Simulation summary

According to r2SCAN, FeSc$_3$O in Pm$\bar{3}$m has a length of lattice vector a of 4.352 Å, a mass density of 4.165 g/cm^3, a mean NN distance of 2.356 Å, a shortest O–neighbor distance in the first coordination shell of 2.176 Å and a largest O–ligand distance in the first coordination shell of 2.176 Å. According to r2SCAN, a Ti dopant on a Zr site in ZnMoZrHf in P4mm (site fraction 1/8) has a length of lattice vector a of 3.379 Å, a cell parameter along the c axis of 6.385 Å, an average bond length at the dopant site (14 nearest neighbors) of 3.031 Å and a change in average atomic volume of -0.990 %. As measured, TiYO3 (Pnma) has a = 5.679 Å (293 K, diffraction, on the paper's own axes). At the rev-vdW-DF2 level, orthorhombic TiYO$_3$ shows a length of lattice vector a of 5.683 Å, a unit-cell parameter b of 7.622 Å and a cell parameter along the c axis of 5.305 Å. At the r²SCAN+rVV10 level, SnBaO$_2$ in Pmmn (remark: doubtful: two programs disagree under rev-vdW-DF2) shows a length of lattice vector a of 3.930 Å. At the PBEsol level, AgCoF4 in Cmmm shows a length of lattice vector a of 7.140 Å, a unit-cell parameter b of 7.151 Å, a cell parameter along the c axis of 3.124 Å, a mass density of 5.055 g/cm^3 and a mean NN distance of 1.976 Å. At the PBEsol level, InCoMn$_2$N in P4/mmm (biaxially strained by -1% in the (001) plane) shows a length of lattice vector a of 3.745 Å, a cell parameter along the c axis of 3.952 Å, a mass density of 8.915 g/cm^3, a mean NN distance of 2.049 Å, a shortest Mn–neighbor distance in the first coordination shell of 1.873 Å and a largest Mn–ligand distance in the first coordination shell of 1.873 Å. At the r2SCAN level, LaYSiO₅ in No. 7 shows a length of lattice vector a of 9.158 Å, a unit-cell parameter b of 7.370 Å, a cell parameter along the c axis of 6.809 Å and an interaxial angle β in the conventional cell of 108.4 deg. In the lab, Fe2LuO4 (R-3m) shows a = 3.433, c = 25.227 Å (rhombohedral layered Fe2LuO4, ceramic, hexagonal setting, X-ray diffraction). According to vdW-DF-cx, Fe$_2$LuO$_4$ in R$\bar{3}$m has a length of lattice vector a of 3.398 Å and a cell parameter along the c axis of 24.977 Å. According to r2SCAN, a Se dopant on a Te site in CuBa$_2$TeO$_6$ in I4/mmm (site fraction 1/4) has a length of lattice vector a of 5.582 Å, a cell parameter along the c axis of 8.598 Å, an average bond length at the dopant site (6 nearest neighbors) of 1.840 Å and a change in average atomic volume of -1.543 %. According to r2SCAN, a Ta dopant on a Ge site in thortveitite-type indium digermanate in C2/m (site fraction 1/8) has a length of lattice vector a of 6.713 Å, a unit-cell parameter b of 8.898 Å, a cell parameter along the c axis of 4.999 Å, an average bond length at the dopant site (4 nearest neighbors) of 1.860 Å and a change in average atomic volume of 2.317 %. At the r2SCAN level, a Ca dopant on a Mg site in Al$_3$NiMg$_2$ in P6$_3$/mmc (with 8.33% calcium) shows a length of lattice vector a of 5.273 Å, a cell parameter along the c axis of 8.182 Å, an average bond length at the dopant site (16 nearest neighbors) of 3.115 Å and a change in average atomic volume of 1.710 %. At the r2SCAN level, SrPtZn in Pnma shows a length of lattice vector a of 7.426 Å, a unit-cell parameter b of 4.519 Å and a cell parameter along the c axis of 7.774 Å. At the r2SCAN level, Pd8ZnIn2 in C2/m shows a length of lattice vector a of 14.04 Å, a unit-cell parameter b of 4.116 Å, a cell parameter along the c axis of 6.204 Å, a mass density of 11.06 g/cm^3, a mean NN distance of 2.677 Å and an interaxial angle β in the conventional cell of 106.2 deg. At the r2SCAN level, ZnCdMg$_2$O$_4$ in I$\bar{4}$2m (biaxially strained by +1.6% in the (001) plane) shows a length of lattice vector a of 4.784 Å, a cell parameter along the c axis of 8.991 Å, a mass density of 4.688 g/cm^3, a mean NN distance of 2.007 Å, a shortest Cd–neighbor distance in the first coordination shell of 2.191 Å and a largest Cd–ligand distance in the first coordination shell of 2.191 Å. At the r2SCAN level, W$_2$NbTiN$_4$ in Pmm2 shows a length of lattice vector a of 2.837 Å, a unit-cell parameter b of 2.894 Å and a cell parameter along the c axis of 9.987 Å. According to r2SCAN, a Pb dopant on a vanadium site in C15 V$_2$Ta (site fraction 1/16) has a length of lattice vector a of 7.178 Å, an average bond length at the dopant site (6 nearest neighbors) of 2.662 Å and a change in average atomic volume of 2.933 %.